DFT results

At the DFT-r2SCAN level, ScTiNi (Pnma) shows a scandium electric field gradient (V_zz) of -1.09 ×10²¹ V/m², an asymmetry parameter η of the Sc EFG tensor of 0.26, a magnitude of the Sc quadrupole coupling constant of 5.82 MHz, a highest nuclear quadrupole resonance frequency of scandium of 1.24 MHz, a titanium electric field gradient (V_zz) of 2.51 ×10²¹ V/m² and an asymmetry parameter η of the Ti EFG tensor of 0.25.

According to r2SCAN with HSE06 band edges, O_F in Ba4La3F17 (P1) (1a site (0.06, 0.29, 0.96), most favorable growth conditions for the defect) has a formation energy (charge 0, Fermi level at VBM) of 1.66 eV and a formation energy (charge -1, Fermi level at VBM) of 4.71 eV.

At the DFT-r2SCAN level, a (11-20)-oriented surface of Ba2Pt6GaAs (R-3m) (10.0 Å slab) shows a surface formation energy of 0.97 J/m².

According to DFT-PBEsol, Fr2AgSbBr2Cl4 (I4/mmm) has a formation energy per atom of -1.28 eV/atom.

According to DFT-r2SCAN, MgBeH4 (Pnma) has an average volume per atom of 9.0 Å^3/atom.

According to DFT-r2SCAN, Ti5Ni4In (P4/m) has a NN Ni–Ni separation of 2.50 angstrom, a Ti–Ni nearest-neighbor distance of 2.50 angstrom and a Ni–In nearest-neighbor distance of 2.80 angstrom.

According to r2SCAN+rVV10 with HSE06 band edges, Ni_Rh in RhSF (P3m1) (at the allowed chemical potentials that minimize its formation energy) (remark: further charges may be stable) has a formation energy with the Fermi level at midgap of 1.94 eV.

At the r2SCAN+U level, Sr3LaMnCrO8 (Amm2) shows an electron DOS effective mass of 1.3 mₑ, a N_C (300 K) of 3.8e+19 per cm³, a ΔE to next CB (same spin) of 0.26 eV, an energy distance to the bottom of the conduction band of opposite spin of 0.66 eV, an effective mass (holes) of 3.0 mₑ and a hole DOS effective mass of 3.6 mₑ.

According to r2SCAN+rVV10, Ag2CdSiTe2Se2 (C2) has an energy above the ground-state hull of 60 meV atom⁻¹, a cohesive energy E_c of 3.15 eV/atom, a volumetric mass density of 5.73 g/cm³ and a formation enthalpy with spin-orbit coupling of -0.283 eV/atom.

According to r2SCAN+rVV10, Co(0001) on top of S-terminated Ti2SC(0001) (211 MAX structure) has an interfacial work of separation of 2.41 J/m², an adhesion work (no more than twice the surface energy of the metal) of 2.41 J/m², a contact angle (CA) of 93 deg and an interfacial separation of 2.00 angstrom.

At the DFT-HSE06 level, Pt3SSe2Te3 (Cm) shows a DOS within ~0.4 eV of E_F of 0.192 states/eV per atom.

At the DFT-r2SCAN level, Hf2ZrNi4Bi2Sb2 (I-42m) shows an elastic constant C11 of 211 GPa, an elastic constant C12 of 68.6 GPa, an elastic constant C13 of 64.6 GPa, an elastic constant C33 of 200 GPa, an elastic constant C44 of 59.1 GPa and an elastic constant C66 of 65.7 GPa.

According to r2SCAN+rVV10, RbK2ZnCl5 (I4/mcm) has a magnitude of the K quadrupole coupling constant of 2.47 MHz, a highest nuclear quadrupole resonance frequency of potassium of 1.24 MHz, a zinc electric field gradient (V_zz) of -1.61 ×10²¹ V/m², an asymmetry parameter η of the Zn EFG tensor of 0.00, a magnitude of the Zn quadrupole coupling constant of 4.75 MHz and a highest nuclear quadrupole resonance frequency of zinc of 1.43 MHz.

According to DFT-r2SCAN, Sc4GeAsSe2 (P2/m) has a bare intraband plasma frequency ħω_p of 3.71 eV, a smallest principal Drude plasma energy ħω_p of 3.58 eV, a first (lowest) plasmon energy of 17.73 eV, an opaque-surface solar absorptance α_sol of 60 %, a daylight transmittance of a 10 nm film of 38 % and a spectral width of the hyperbolic regime of 0.00 eV.

According to HSE06+SOC, hole carriers in beta-tin difluoride has a S at carrier concentration 1e+18 cm⁻³ and T = 300 K of 526 μV/K, a S at carrier concentration 1e+19 cm⁻³ and T = 300 K of 330 μV/K, a S at carrier concentration 1e+20 cm⁻³ and T = 300 K of 149 μV/K and a S at carrier concentration 1e+21 cm⁻³ and T = 300 K of 43 μV/K.

According to DFT-HSE06, C_O in benitoite-type KMgP3O9 (12l site at (0.07, 0.41, 0.12)) has a (+2/+3) CTL above the VBM of 0.97 eV, a (+2/+3) CTL below the CBM of 6.04 eV, a (+1/+2) CTL above the VBM of 1.24 eV, a (+1/+2) CTL below the CBM of 5.77 eV, a (0/+1) CTL above the VBM of 2.59 eV and a (0/+1) CTL below the CBM of 4.42 eV.

At the DFT-r2SCAN level, Ti2Pd2Zn3 (C2/m) shows a formation energy per atom of -0.41 eV/atom.

According to r2SCAN+rVV10, Nb3B4(001) [Immm] on AlInN2(010) [Pmc2_1] [wurtzite (10-10)] (remark: this method failed a lab check: work of separation) has an interfacial work of separation of 3.10 J/m².

According to r2SCAN+SOC, Zr2TiNi2Pd2As4 (Pm) (remark: The undoped crystal's own electrons and holes change the coefficient by 10 μV/K or more up to 10²⁰ per cm³ at 300 K, up to 10²¹ at 600 K and up to 10²¹ at 900 K, and the second set's often at heavier doping and lower temperature too. Those values, of which some even have their sign reversed, hang on the overlap, and on giving electrons and holes the same relaxation time. r2SCAN can close a real gap. HSE06 gives these bands no gap) has an undoped conductivity σ divided by scattering time τ at 300 K of 14 ×10¹⁸ per Ω m s, an undoped conductivity σ divided by scattering time τ at 600 K of 19 ×10¹⁸ per Ω m s and an undoped conductivity σ divided by scattering time τ at 900 K of 23 ×10¹⁸ per Ω m s.

At the DFT-r2SCAN level, Hf2MoB2 (P4/mbm) shows a Hf 5d electron count per atom (filled states) of 2.9, an occupied Hf 5d band centre relative to E_F of -2.27 eV, a Mo 4d electron count per atom (filled states) of 5.2, an occupied Mo 4d band centre relative to E_F of -1.65 eV, a B 2p electron count per atom (filled states) of 2.6 and an occupied B 2p band centre relative to E_F of -2.72 eV.

Experimentally, YC2 (I4/mmm) has a band gap of 0 eV (a metal, no gap). According to HISS, tetragonal YC2 (I4/mmm) has a computed E_gap of 0.00 eV.

At the r2SCAN with HSE06 band edges level, v_O in yttrium monoaluminate (YAlO3) (Pnma) (Wyckoff position 4c at (0.48, 0.25, 0.58)) (remark: further charges may be stable) shows a 0–0 transition energy for electron capture starting from charge state +2 of 3.88 eV, an E_rel (e⁻ capture at q = +2) of 1.22 eV, a mean phonon energy of the q → q − 1 electron-capture transition with q = +2 of 62 meV, a lower bound on the electron–phonon coupling strength (Huang–Rhys S) for electron capture at defect charge +2 of 19.6, a classical electron capture barrier ΔE_b (initial charge +2) of 1.45 eV and an emission maximum assuming radiative electron capture by a center of charge +2 of 2.66 eV.

According to DFT-HSE06, Er3Si3O10F (P2_1/c) (remark: 4f levels left out) has a computed E_gap of 7.04 eV.

According to PET-OMat-S (machine-learned potential), Y2ZrP3 (I4/mmm) (-0.5% biaxial strain in the (001) plane) (remark: without LO-TO splitting) has a maximum zone-center phonon frequency (no LO-TO splitting) of 321 cm-1.

At the DFT-r2SCAN level, beta-sodium aluminum dioxide shows a Na RMS displacement per axis at 0 K of 0.064 angstrom, an Al RMS displacement per axis at 0 K of 0.044 angstrom and an O RMS displacement per axis at 0 K of 0.057 angstrom.

According to DFT-r2SCAN, ScPd4Au (Cmmm) has an Im ε_inter at ħω = 0.5 eV of 42, an Im ε_inter at ħω = 0.75 eV of 35, an Im ε_inter at ħω = 1 eV of 34, an Im ε_inter at ħω = 1.25 eV of 29, an Im ε_inter at ħω = 1.5 eV of 25 and an Im ε_inter at ħω = 2 eV of 24.

According to BEEF-vdW, MgHf2Ni9 (P4/mmm) (+0.8% (001) biaxial strain) has a DOS within ~0.4 eV of E_F of 0.812 states/eV per atom, a spin polarisation of the electronic states near the Fermi level of -19.77 % and a maximum spin magnetic moment on a single atom of 0.344 μB.

According to PET-MAD-S 1.6+D3(BJ) (machine-learned potential), Ba2ZnSeO6 (Fm-3m) (under biaxial strain of +2.4% in the (001) plane, other dimensions fixed) has a minimum optical phonon frequency ω_min at the Γ point (imaginary modes negative) of 62.39 cm-1.

At the HSE06+SOC level, zinc-blende boron monophosphide (F-43m) shows an undoped conductivity σ divided by scattering time τ at 900 K of 9e-05 ×10¹⁸ per Ω m s.

At the DFT-r2SCAN level, GaAlF6 (R-3) (for T = 600 K) shows a frequency at 50% cumulative lattice thermal conductivity for 100 nm grains of 110 cm-1 and a frequency at 90% cumulative lattice thermal conductivity for 100 nm grains of 338 cm-1.

At the HSE06+D3 level, PoSe2 (Pbca) shows a formation energy per atom of 0.05 eV/atom.

According to r2SCAN+rVV10, Rb3Pa2Se5Cl2 (I4/mmm) has an average volume per atom of 34.8 Å^3/atom.